First-principles data

Mn₂₁Ta₂C₆ (space group Fmm2) | r²SCAN | calculated energy gap: 0.00 eV
BI3 (space group P63/m) | r2SCAN+rVV10 | average volume per atom: 38.0 Å^3/atom; vs experiment: volume 38.48 Å³/atom (diffraction)
PbN₂H₆Cl₂ (space group C2/m) | r2SCAN+rVV10 | energy above the convex hull: 9 meV/atom | cohesive energy: 3.34 eV atom⁻¹ | density: 3.11 g cm⁻³ | DFT+SOC formation energy: -0.647 eV atom⁻¹; vs experiment: PbN2H6Cl2 (phase not stated): formation enthalpy -544.8 kJ/mol
MgO | SCAN | formation energy per atom: -3.03 eV atom⁻¹; vs experiment: formation enthalpy -143.84 kcal/mol (fcc, 298 K)
TaPrNaKO₅ (space group P4/nmm) | r²SCAN | vibrational contribution to the free energy at 50 K: 56 meV/atom | vibrational contribution to the free energy at 100 K: 54 meV/atom | vibrational contribution to the free energy at 200 K: 41 meV/atom | vibrational contribution to the free energy at 298 K: 20 meV/atom | vibrational contribution to the free energy at 600 K: -82 meV/atom | vibrational contribution to the free energy at 1000 K: -274 meV/atom
Ir₂PaEu (space group Pmmn) | r²SCAN | formation energy per atom: -0.82 eV atom⁻¹
Ce3ReN6 (space group Cmc21) | HSE | calculated energy gap for one spin direction: 2.74 eV
Mg2FePtO6 (space group R-3) | GGA-PBEsol | DOS near EF (about ±0.2 eV): 0.358 states/eV per atom | spin polarisation near the Fermi level: -95.18 % | largest local magnetic moment (spin contribution): 1.550 μB
NbAsO₄ (space group Pna2₁) | r²SCAN | E(VB) − E(VB−1): 0.00 eV
ScZrN2 (space group P4/mmm), (110) surface | r²SCAN | surface energy γ: 1.50 J/m2
Ca2CdSe3 (space group Cc) | G₀W₀@r2SCAN (with r2SCAN's spin-orbit coupling added) | calculated smallest direct gap from G0W0 with spin-orbit coupling: 3.76 eV | calculated G0W0+SOC direct–fundamental gap difference: 0.00 eV
CdAu₂SiSe₃Te (space group Cm) | GGA-PBEsol | formation energy per atom: -0.16 eV atom⁻¹